In the lab, NbSe2 (P-6m2) shows a = 3.44, c = 25.24 Å (4Ha).
Q: What does r²SCAN+D3(BJ) give for 4H-NbSe2 [P-6m2]?
A: The cell parameter a is 3.462 Å and the c-axis lattice parameter is 25.30 Å.

Q: What does DFT-PBEsol give for La incorporated on the U sublattice in uranium ruthenium silicide (URuSi) [Pnma] (1 in 8) (remark: doubtful: the cells may be in different spin or electronic states, so their differences needn't come from the stated change)?
A: The cell parameter a is 7.408 Å, the lattice constant b is 4.100 Å, the c-axis lattice parameter is 6.600 Å, the average nearest-neighbor distance at the 13-coordinate dopant site is 3.090 Å and the change in average atomic volume is 3.096 %.

Q: What does DFT-r2SCAN give for C6 Hf1 Si2 Ti3 [P3m1] (+0.75% biaxial strain in the (0001) plane)?
A: The cell parameter a is 3.311 Å, the c-axis lattice parameter is 16.10 Å, the density is 4.894 g/cm^3, the mean nearest-neighbour distance is 1.977 Å, the smallest first-neighbour distance of hafnium is 2.096 Å and the longest Hf bond length in the first coordination shell is 2.206 Å.

Q: What does DFT-PBEsol give for Hg substituting for Zn (site 1 of 2) in Mg2CdZn2Te5 [P1] (1 in 6)?
A: The cell parameter a is 4.465 Å, the lattice constant b is 4.465 Å, the c-axis lattice parameter is 18.55 Å, the average nearest-neighbor distance at the 4-coordinate dopant site is 2.830 Å and the change in average atomic volume is 1.365 %.

Q: What does DFT-r2SCAN give for BaSrCo4P8 [P4/mmm]?
A: The cell parameter a is 6.578 Å, the c-axis lattice parameter is 5.423 Å, the density is 5.013 g/cm^3, the mean nearest-neighbour distance is 2.303 Å, the smallest first-neighbour distance of cobalt is 2.159 Å and the longest Co bond length in the first coordination shell is 2.168 Å.

Experimentally, LiGaSe2 (I-42d) has a = 5.861, c = 10.728 Å (powder X-ray diffraction). Experimentally, LiGaSe2 (Pna21) has a density of 4.24 g/cm³ (single crystal, calculated from X-ray cell).
Task: estimate the DFT-PBEsol result for chalcopyrite lithium gallium diselenide.
Answer: cell parameter a 5.878 Å, c-axis lattice parameter 10.81 Å, density 4.172 g/cm^3 and mean nearest-neighbour distance 2.451 Å

Q: What does DFT-r2SCAN give for hexagonal close-packed aluminium?
A: The cell parameter a is 2.821 Å and the c-axis lattice parameter is 4.645 Å.

When CuS (P63/mmc) is measured, a = 3.792, c = 16.34 Å (covellite, 298 K, X-ray diffraction).
Task: estimate the revPBE result for hexagonal copper(II) sulphide.
Answer: cell parameter a 3.840 Å and c-axis lattice parameter 16.665 Å

Task: estimate the DFT-PBEsol result for Ge1 Pb1 S1 Te1 [Cm].
Answer: cell parameter a 7.299 Å, lattice constant b 4.157 Å, c-axis lattice parameter 13.90 Å, density 7.038 g/cm^3, mean nearest-neighbour distance 2.742 Å and angle β between the conventional lattice vectors a and c 100.4 degrees

Q: What does r²SCAN+D3(BJ) give for V2MoTe6 [C2/m] (-0.75% uniaxial strain along [010])?
A: The cell parameter a is 17.19 Å, the lattice constant b is 3.524 Å, the c-axis lattice parameter is 8.001 Å, the density is 7.132 g/cm^3, the mean nearest-neighbour distance is 2.621 Å and the smallest first-neighbour distance of tellurium is 2.542 Å.

Task: estimate the r²SCAN+rVV10 result for Cl4 Ga1 Se1 Ta1 [C2].
Answer: cell parameter a 10.98 Å, lattice constant b 5.669 Å, c-axis lattice parameter 6.537 Å, density 4.272 g/cm^3, mean nearest-neighbour distance 2.415 Å and angle β between the conventional lattice vectors a and c 115.7 degrees

Task: estimate the DFT-PBEsol result for Al1 B2 La1 O6 [R-3].
Answer: cell parameter a 4.798 Å, c-axis lattice parameter 15.76 Å, density 4.495 g/cm^3 and mean nearest-neighbour distance 1.540 Å

Q: What does DFT-r2SCAN give for Co1 Ir1 O8 Sb2 [P-1] (-0.75% biaxial strain in the (010) plane)?
A: The cell parameter a is 4.521 Å, the lattice constant b is 5.316 Å, the c-axis lattice parameter is 5.925 Å, the density is 7.793 g/cm^3, the mean nearest-neighbour distance is 1.917 Å and the smallest first-neighbour distance of oxygen is 1.826 Å.

When AgInSe2 (I-42d) is measured, a = 6.102, c = 11.69 Å (chalcopyrite, 298 K).
Q: What does r²SCAN0 give for chalcopyrite AISe?
A: The cell parameter a is 6.145 Å and the c-axis lattice parameter is 11.788 Å.

Q: What does DFT-r2SCAN give for cesium lead iridium hydride (CsPbIrH6) [P3m1]?
A: The cell parameter a is 5.155 Å, the c-axis lattice parameter is 6.131 Å, the density is 6.336 g/cm^3 and the mean nearest-neighbour distance is 1.898 Å.

In the lab, NaNbO3 (orthorhombic, Pbcm) shows a density of 4.55 g/cm³.
Q: What does DFT-r2SCAN give for NaNbO3 [R3m]?
A: The cell parameter a is 5.586 Å, the c-axis lattice parameter is 6.913 Å, the density is 4.371 g/cm^3, the mean nearest-neighbour distance is 2.011 Å and the avg. distance from Na to its 12 NNs is 2.817 Å.

Task: estimate the DFT-r2SCAN result for Ge2 Sc5 Te2 [Cmce].
Answer: cell parameter a 14.31 Å, lattice constant b 7.413 Å and c-axis lattice parameter 7.429 Å

When BaFe12O19 (P63/mmc) is measured, a = 5.9, c = 23.22 Å (M-type hexaferrite, powder, X-ray diffraction).
Task: estimate the DFT (LDA) result for M-type hexaferrite BaM.
Answer: cell parameter a 5.490 Å and c-axis lattice parameter 21.926 Å

Task: estimate the DFT-r2SCAN result for LaRh2B2O [I4/mmm].
Answer: cell parameter a 3.886 Å, c-axis lattice parameter 10.07 Å, density 8.348 g/cm^3, mean nearest-neighbour distance 1.952 Å, smallest first-neighbour distance of oxygen 1.538 Å and longest O bond length in the first coordination shell 1.538 Å

In the lab, unstrained GdIr2Si2 (I4/mmm) shows a = 4.06, c = 9.93 Å (X-ray diffraction).
Task: estimate the DFT-PBEsol result for ThCr2Si2-type GdIr2Si2 (-1% biaxial strain in the (001) plane).
Answer: cell parameter a 4.004 Å, c-axis lattice parameter 10.03 Å, density 12.35 g/cm^3, mean nearest-neighbour distance 2.522 Å, smallest first-neighbour distance of silicon 2.382 Å and longest Si bond length in the first coordination shell 2.433 Å

Task: estimate the DFT-r2SCAN result for intermetallic Mg2TiSn [P4/mmm].
Answer: cell parameter a 4.232 Å and c-axis lattice parameter 4.408 Å

In experiments on NiSi (Pnma), a = 5.178, b = 3.331 Å (orthorhombic Pnma, Pnma setting, powder XRD, on the paper's own axes).
Q: What does optB88-vdW give for B31 nickel monosilicide?
A: The cell parameter a is 5.184 Å, the lattice constant b is 3.379 Å and the c-axis lattice parameter is 5.635 Å.

Task: estimate the DFT-HSE06 result for ScBiO4 [Cmmm] (+1% biaxial strain in the (010) plane).
Answer: cell parameter a 6.787 Å, lattice constant b 6.958 Å, c-axis lattice parameter 3.304 Å, density 6.767 g/cm^3, mean nearest-neighbour distance 2.095 Å and smallest first-neighbour distance of oxygen 2.062 Å

Measurements on Sc5Ga3 (P63/mcm) find a = 8.067, c = 6.036 Å (Si3Mn5 type).
Task: estimate the HSE06+D3 result for intermetallic Sc5Ga3 [P6_3/mcm].
Answer: cell parameter a 7.955 Å and c-axis lattice parameter 5.826 Å

Q: What does DFT-r2SCAN give for lanthanum hafnium phosphide (LaHfP2) [R-3m]?
A: The cell parameter a is 3.918 Å and the c-axis lattice parameter is 19.82 Å.

Task: estimate the rVV10 result for aurous iodide [C2/m].
Answer: cell parameter a 7.677 Å, lattice constant b 5.865 Å and c-axis lattice parameter 6.381 Å

Q: What does DFT-r2SCAN give for Sn incorporated on the In sublattice (site 4 of 4) in As3 Ga2 In4 Sb3 [P3m1] (1 in 12)?
A: The cell parameter a is 4.403 Å, the c-axis lattice parameter is 21.53 Å, the average nearest-neighbor distance at the 4-coordinate dopant site is 2.739 Å and the change in average atomic volume is 0.767 %.

When CdSe (cadmoselite, wurtzite type, P63mc) is measured, the density is 5.66 g/cm³ (X-ray density).
Q: What does DFT-r2SCAN give for rock-salt cadmium(II) selenide?
A: The cell parameter a is 5.691 Å, the density is 6.896 g/cm^3, the mean nearest-neighbour distance is 2.846 Å and the avg. distance from Cd to its 6 NNs is 2.846 Å.

In experiments on RhGe (Pnma), a = 5.7, b = 3.25, c = 6.48 Å (diffraction, on the paper's own axes).
Task: estimate the DFT-PBE result for B31 rhodium monogermanide.
Answer: cell parameter a 5.711 Å, lattice constant b 3.344 Å and c-axis lattice parameter 6.482 Å

Task: estimate the DFT-HSE06 result for Se substituting for O (site 3 of 5) in CaGe2O5 [P-1] (3.33% Se).
Answer: cell parameter a 5.487 Å, lattice constant b 5.584 Å, c-axis lattice parameter 6.943 Å, average nearest-neighbor distance at the 2-coordinate dopant site 2.342 Å and change in average atomic volume 3.058 %

Task: estimate the DFT-r2SCAN result for Br2 Cl1 In1 Sr1 [P2_1/m] (-1.2% biaxial strain in the (001) plane).
Answer: cell parameter a 7.629 Å, lattice constant b 4.657 Å, c-axis lattice parameter 9.610 Å, density 3.870 g/cm^3, mean nearest-neighbour distance 3.043 Å and smallest first-neighbour distance of strontium 2.937 Å

Task: estimate the DFT-r2SCAN result for cesium lithium rhodium chloride (Cs2LiRhCl6) [P-3m1].
Answer: cell parameter a 7.219 Å, c-axis lattice parameter 6.057 Å, density 3.574 g/cm^3 and mean nearest-neighbour distance 2.630 Å